DFT results

We ran harmonic phonons (r2SCAN+U, with PBEsol+U's Born charges) on rhombohedral VSc3O6 [No. 148] and found that its ratio of the lowest phonon gap's upper edge to its lower (1 if there is no gap) by r2SCAN+U is 1.02, its zero-point energy by r2SCAN+U is 69.1 meV per atom, its vibrational entropy at 298 K by r2SCAN+U is 163 J/(mol K) and its harmonic heat capacity at 298 K by r2SCAN+U is 189 J/(mol K).
When orthorhombic Fe4O5 [No. 63] is calculated with harmonic phonons (r2SCAN+U, with PBEsol+U's Born charges), the ratio of the lowest phonon gap's upper edge to its lower (1 if there is no gap) by r2SCAN+U is 1, the zero-point energy by r2SCAN+U is 59.9 meV per atom, the vibrational entropy at 298 K by r2SCAN+U is 176.4 J/(mol K), the harmonic heat capacity at 298 K by r2SCAN+U is 180.9 J/(mol K) and the harmonic heat capacity per volume at 298 K by r2SCAN+U is 3.321 MJ/(m³·K).
We ran r2SCAN+U+rVV10, harmonic on β-V2O5 and found that its ratio of the lowest phonon gap's upper edge to its lower (1 if there is no gap) by r2SCAN+U is 1.09, its zero-point energy by r2SCAN+U is 79.1 meV per atom and its vibrational entropy at 298 K by r2SCAN+U is 117.6 J/(mol K). In experiments on V2O5 (Pmmn), the standard entropy is 131 J/(mol K) (298.15 K, evaluated compilation).
We ran r2SCAN+U, harmonic on orthorhombic VBiSr2O6 [No. 36] and found that its ratio of the lowest phonon gap's upper edge to its lower (1 if there is no gap) by r2SCAN+U is 1.04, its zero-point energy by r2SCAN+U is 59.2 meV per atom and its vibrational entropy at 298 K by r2SCAN+U is 247 J/(mol K).
We ran r2SCAN+U, harmonic on LiNbO3-type TiZnO3 [No. 161] (element: Zn) and found that its ratio of the lowest phonon gap's upper edge to its lower (1 if there is no gap) by r2SCAN+U is 1.03, its zero-point energy by r2SCAN+U is 65.9 meV per atom, its vibrational entropy at 298 K by r2SCAN+U is 93.5 J/(mol K), its mean frequency of Zn's vibrations by r2SCAN+U is 167 cm⁻¹, its mean force constant of Zn by r2SCAN+U is 139 N/m and its root-mean-square displacement of Zn along one axis at 0 K by r2SCAN+U is 0.0432 Å. Experimentally, TiZnO3 (R-3) has a standard entropy of 95 J/(mol K) (298 K).
When tetragonal MnAc2O4 [No. 138] (element: O) is calculated with harmonic phonons (r2SCAN+U, with PBEsol+U's Born charges), the ratio of the lowest phonon gap's upper edge to its lower (1 if there is no gap) by r2SCAN+U is 1, the zero-point energy by r2SCAN+U is 44.1 meV per atom, the vibrational entropy at 298 K by r2SCAN+U is 204.4 J/(mol K), the harmonic heat capacity at 298 K by r2SCAN+U is 152.6 J/(mol K), the mean frequency of O's phonons by r2SCAN+U is 314 cm⁻¹ and the mean force constant of O by r2SCAN+U is 112 N/m.
When monoclinic Fe3Ge2O8 [No. 12] is calculated with harmonic phonons (r2SCAN+U, with PBEsol+U's Born charges), the ratio of the lowest phonon gap's upper edge to its lower (1 if there is no gap) by r2SCAN+U is 1.13, the zero-point energy by r2SCAN+U is 71.2 meV per atom, the vibrational entropy at 298 K by r2SCAN+U is 242 J/(mol K) and the harmonic heat capacity at 298 K by r2SCAN+U is 240 J/(mol K).
When PdCrSbO6 [P42nm] is calculated with harmonic phonons (r2SCAN+U, with PBEsol+U's Born charges), the ratio of the lowest phonon gap's upper edge to its lower (1 if there is no gap) by r2SCAN+U is 1.33, the zero-point energy by r2SCAN+U is 77.4 meV per atom, the vibrational entropy at 298 K by r2SCAN+U is 141.3 J/(mol K) and the harmonic heat capacity at 298 K by r2SCAN+U is 159.3 J/(mol K).
We ran harmonic phonons (r2SCAN+U, with PBEsol+U's Born charges) on Li2CrO3 [C2/m] and found that its ratio of the lowest phonon gap's upper edge to its lower (1 if there is no gap) by r2SCAN+U is 1, its zero-point energy by r2SCAN+U is 74.9 meV per atom, its vibrational entropy at 298 K by r2SCAN+U is 85.2 J/(mol K) and its harmonic heat capacity at 298 K by r2SCAN+U is 109.2 J/(mol K).
We ran harmonic phonons (r2SCAN+U, with PBEsol+U's Born charges) on monoclinic FeMg3O4 [No. 12] (element: Mg) and found that its ratio of the lowest phonon gap's upper edge to its lower (1 if there is no gap) by r2SCAN+U is 1, its zero-point energy by r2SCAN+U is 68.7 meV per atom, its vibrational entropy at 298 K by r2SCAN+U is 124.8 J/(mol K), its harmonic heat capacity at 298 K by r2SCAN+U is 152.0 J/(mol K), its mean frequency of Mg's vibrations by r2SCAN+U is 345 cm⁻¹ and its mean force constant of Mg by r2SCAN+U is 186 N/m.
When triclinic NiBiO3 [No. 2] (element: O) is calculated with harmonic phonons (r2SCAN+U, with PBEsol+U's Born charges), the ratio of the lowest phonon gap's upper edge to its lower (1 if there is no gap) by r2SCAN+U is 1, the zero-point energy by r2SCAN+U is 56.9 meV per atom, the vibrational entropy at 298 K by r2SCAN+U is 110.5 J/(mol K), the harmonic heat capacity at 298 K by r2SCAN+U is 101.5 J/(mol K), the mean frequency of O's phonons by r2SCAN+U is 395 cm⁻¹ and the mean force constant of O by r2SCAN+U is 160 N/m.
When LiCuO2 [R-3m] is calculated with harmonic phonons (r2SCAN+U, with PBEsol+U's Born charges), the ratio of the lowest phonon gap's upper edge to its lower (1 if there is no gap) by r2SCAN+U is 1, the zero-point energy by r2SCAN+U is 67.2 meV per atom, the vibrational entropy at 298 K by r2SCAN+U is 63.2 J/(mol K), the harmonic heat capacity at 298 K by r2SCAN+U is 76.8 J/(mol K) and the harmonic heat capacity per volume at 298 K by r2SCAN+U is 3.74 MJ/(m³·K).
We ran harmonic phonons (r2SCAN+U, with PBEsol+U's Born charges) on tetragonal TiCu6O8 [No. 97] (element: Ti) and found that its ratio of the lowest phonon gap's upper edge to its lower (1 if there is no gap) by r2SCAN+U is 1, its zero-point energy by r2SCAN+U is 65.7 meV per atom, its vibrational entropy at 298 K by r2SCAN+U is 291 J/(mol K), its harmonic heat capacity at 298 K by r2SCAN+U is 286 J/(mol K), its mean frequency of Ti's vibrations by r2SCAN+U is 219 cm⁻¹ and its mean force constant of Ti by r2SCAN+U is 156 N/m.
When cubic Co2BeO4 [No. 227] is calculated with r2SCAN+U+rVV10, harmonic, the ratio of the lowest phonon gap's upper edge to its lower (1 if there is no gap) by r2SCAN+U is 1, the zero-point energy by r2SCAN+U is 95.5 meV per atom and the vibrational entropy at 298 K by r2SCAN+U is 69.3 J/(mol K).
When monoclinic TiMnO4 [No. 14] is calculated with harmonic phonons (r2SCAN+U, with PBEsol+U's Born charges), the ratio of the lowest phonon gap's upper edge to its lower (1 if there is no gap) by r2SCAN+U is 1.03, the zero-point energy by r2SCAN+U is 76.4 meV per atom, the vibrational entropy at 298 K by r2SCAN+U is 88.8 J/(mol K) and the harmonic heat capacity at 298 K by r2SCAN+U is 107.4 J/(mol K).
When rhombohedral MoCu6O8 [No. 148] is calculated with harmonic phonons (r2SCAN+U, with PBEsol+U's Born charges), the ratio of the lowest phonon gap's upper edge to its lower (1 if there is no gap) by r2SCAN+U is 1, the zero-point energy by r2SCAN+U is 66.2 meV per atom, the vibrational entropy at 298 K by r2SCAN+U is 276 J/(mol K) and the harmonic heat capacity at 298 K by r2SCAN+U is 286 J/(mol K).
When triclinic SrMgMnP2O8 [No. 2] is calculated with harmonic phonons (r2SCAN+U, with PBEsol+U's Born charges), the ratio of the lowest phonon gap's upper edge to its lower (1 if there is no gap) by r2SCAN+U is 1.04, the zero-point energy by r2SCAN+U is 84.4 meV per atom, the vibrational entropy at 298 K by r2SCAN+U is 238 J/(mol K) and the harmonic heat capacity at 298 K by r2SCAN+U is 221 J/(mol K).
When rhombohedral Ni4SrO8 [No. 166] is calculated with harmonic phonons (r2SCAN+U, with PBEsol+U's Born charges), the ratio of the lowest phonon gap's upper edge to its lower (1 if there is no gap) by r2SCAN+U is 1, the zero-point energy by r2SCAN+U is 77.6 meV per atom, the vibrational entropy at 298 K by r2SCAN+U is 199 J/(mol K) and the harmonic heat capacity at 298 K by r2SCAN+U is 229 J/(mol K).
We ran harmonic phonons (r2SCAN+U, with PBEsol+U's Born charges) on trigonal VLi2O2F [No. 164] and found that its ratio of the lowest phonon gap's upper edge to its lower (1 if there is no gap) by r2SCAN+U is 1, its zero-point energy by r2SCAN+U is 66.3 meV per atom, its vibrational entropy at 298 K by r2SCAN+U is 98.4 J/(mol K), its harmonic heat capacity at 298 K by r2SCAN+U is 116.4 J/(mol K) and its harmonic heat capacity per volume at 298 K by r2SCAN+U is 3.71 MJ/(m³·K).
When tetragonal NiZnGeO4 [No. 91] is calculated with harmonic phonons (r2SCAN+U, with PBEsol+U's Born charges), the ratio of the lowest phonon gap's upper edge to its lower (1 if there is no gap) by r2SCAN+U is 1, the zero-point energy by r2SCAN+U is 71.6 meV per atom, the vibrational entropy at 298 K by r2SCAN+U is 116.9 J/(mol K) and the harmonic heat capacity at 298 K by r2SCAN+U is 129.5 J/(mol K).
We ran harmonic phonons (r2SCAN+U, with PBEsol+U's Born charges) on β-MnO2 [P42/mnm] and found that its ratio of the lowest phonon gap's upper edge to its lower (1 if there is no gap) by r2SCAN+U is 1.09, its zero-point energy by r2SCAN+U is 82.7 meV per atom, its vibrational entropy at 298 K by r2SCAN+U is 39.3 J/(mol K) and its harmonic heat capacity at 298 K by r2SCAN+U is 51.3 J/(mol K). As measured, MnO2 (P42/mnm) has a standard entropy of 53.05 J/(mol K) (pyrolusite, 298 K) and a heat capacity of 54 J/(mol K) (β, 298 K).
When infinite-layer CuBaO2 is calculated with r2SCAN+U, harmonic, the ratio of the lowest phonon gap's upper edge to its lower (1 if there is no gap) by r2SCAN+U is 1, the zero-point energy by r2SCAN+U is 43.7 meV per atom and the vibrational entropy at 298 K by r2SCAN+U is 107.6 J/(mol K).
We ran harmonic phonons (r2SCAN+U, with PBEsol+U's Born charges) on K2NaVOF5 [I4mm] and found that its ratio of the lowest phonon gap's upper edge to its lower (1 if there is no gap) by r2SCAN+U is 1.08, its zero-point energy by r2SCAN+U is 47.6 meV per atom, its vibrational entropy at 298 K by r2SCAN+U is 281 J/(mol K) and its harmonic heat capacity at 298 K by r2SCAN+U is 214 J/(mol K).
When monoclinic WAlO2Cl4 [No. 12] is calculated with harmonic phonons (r2SCAN+U+rVV10, with PBEsol+U's Born charges), the ratio of the lowest phonon gap's upper edge to its lower (1 if there is no gap) by r2SCAN+U is 1.1, the zero-point energy by r2SCAN+U is 54.5 meV per atom, the vibrational entropy at 298 K by r2SCAN+U is 196.8 J/(mol K) and the harmonic heat capacity at 298 K by r2SCAN+U is 165.6 J/(mol K).
When NdCu3Al4O12 [Im-3] is calculated with r2SCAN+U, harmonic, the ratio of the lowest phonon gap's upper edge to its lower (1 if there is no gap) by r2SCAN+U is 1, the zero-point energy by r2SCAN+U is 80.6 meV per atom and the vibrational entropy at 298 K by r2SCAN+U is 268 J/(mol K).
We ran harmonic phonons (r2SCAN+U, with PBEsol+U's Born charges) on FeTaO4 [I41md] and found that its ratio of the lowest phonon gap's upper edge to its lower (1 if there is no gap) by r2SCAN+U is 1.03, its zero-point energy by r2SCAN+U is 67.9 meV per atom, its vibrational entropy at 298 K by r2SCAN+U is 112.8 J/(mol K) and its harmonic heat capacity at 298 K by r2SCAN+U is 113.4 J/(mol K).
We ran r2SCAN+U, harmonic on tetragonal Cr2CuO4 [No. 141] (element: Cu) and found that its ratio of the lowest phonon gap's upper edge to its lower (1 if there is no gap) by r2SCAN+U is 1, its zero-point energy by r2SCAN+U is 72.9 meV per atom, its vibrational entropy at 298 K by r2SCAN+U is 114.8 J/(mol K), its mean frequency of Cu's vibrations by r2SCAN+U is 152 cm⁻¹, its mean force constant of Cu by r2SCAN+U is 115 N/m and its root-mean-square displacement of Cu along one axis at 0 K by r2SCAN+U is 0.0488 Å. When it is measured, the standard entropy is 130.5 J/(mol K) (tetragonal, 298 K).
We ran harmonic phonons (r2SCAN+U, with PBEsol+U's Born charges) on MnAl2O4 spinel [Fd-3m] (element: Al) and found that its ratio of the lowest phonon gap's upper edge to its lower (1 if there is no gap) by r2SCAN+U is 1, its zero-point energy by r2SCAN+U is 81.6 meV per atom, its vibrational entropy at 298 K by r2SCAN+U is 93.8 J/(mol K), its harmonic heat capacity at 298 K by r2SCAN+U is 120.4 J/(mol K), its mean frequency of Al's vibrations by r2SCAN+U is 415 cm⁻¹ and its mean force constant of Al by r2SCAN+U is 309 N/m. In the lab, it shows a standard entropy of 103.8 J/(mol K) (cubic, 298 K) and a heat capacity of 30.2 cal/(mol K) (spinel, 298 K).
When γ-Ni2SiO4 is calculated with harmonic phonons (r2SCAN+U, with PBEsol+U's Born charges), the ratio of the lowest phonon gap's upper edge to its lower (1 if there is no gap) by r2SCAN+U is 1.03, the zero-point energy by r2SCAN+U is 81.8 meV per atom, the vibrational entropy at 298 K by r2SCAN+U is 100.8 J/(mol K) and the harmonic heat capacity at 298 K by r2SCAN+U is 120.4 J/(mol K). In experiments on Ni2SiO4 (Fd-3m), the heat capacity is 120.8 J/(mol K) (298.15 K, evaluated compilation). In experiments on Ni2SiO4 (olivine, Pnma), the standard entropy is 128.1 J/(mol K) (298 K).
We ran harmonic phonons (r2SCAN+U, with PBEsol+U's Born charges) on double perovskite MoNiBa2O6 and found that its ratio of the lowest phonon gap's upper edge to its lower (1 if there is no gap) by r2SCAN+U is 1.07, its zero-point energy by r2SCAN+U is 58.1 meV per atom, its vibrational entropy at 298 K by r2SCAN+U is 223 J/(mol K) and its harmonic heat capacity at 298 K by r2SCAN+U is 201 J/(mol K).
We ran harmonic phonons (r2SCAN+U, with PBEsol+U's Born charges) on tetragonal MnNiCuO4 [No. 91] and found that its ratio of the lowest phonon gap's upper edge to its lower (1 if there is no gap) by r2SCAN+U is 1, its zero-point energy by r2SCAN+U is 69.2 meV per atom, its vibrational entropy at 298 K by r2SCAN+U is 121.8 J/(mol K) and its harmonic heat capacity at 298 K by r2SCAN+U is 131.6 J/(mol K).
When triclinic V2CaO4 [No. 2] is calculated with harmonic phonons (r2SCAN+U, with PBEsol+U's Born charges), the ratio of the lowest phonon gap's upper edge to its lower (1 if there is no gap) by r2SCAN+U is 1, the zero-point energy by r2SCAN+U is 68.1 meV per atom, the vibrational entropy at 298 K by r2SCAN+U is 116.9 J/(mol K) and the harmonic heat capacity at 298 K by r2SCAN+U is 133.0 J/(mol K).